DFT results

formula, symmetry, system, method, atomic volume [Å³/atom], lab value
orthorhombic Ni5In, "Cmmm, orthorhombic", magnetic ordering: ferromagnetic, PBEsol, 11.8, -
cubic LaYMgIn, "F-43m, cubic", -, r²SCAN, 28.8, -
tetragonal BaO2, -, -, WC, 16.2, volume = 16.33 Å³/atom (diffraction)
tetragonal SrAl2Te4, "I422, tetragonal", ε_biax = -2.25% in the (001) plane, PBEsol, 30.9, -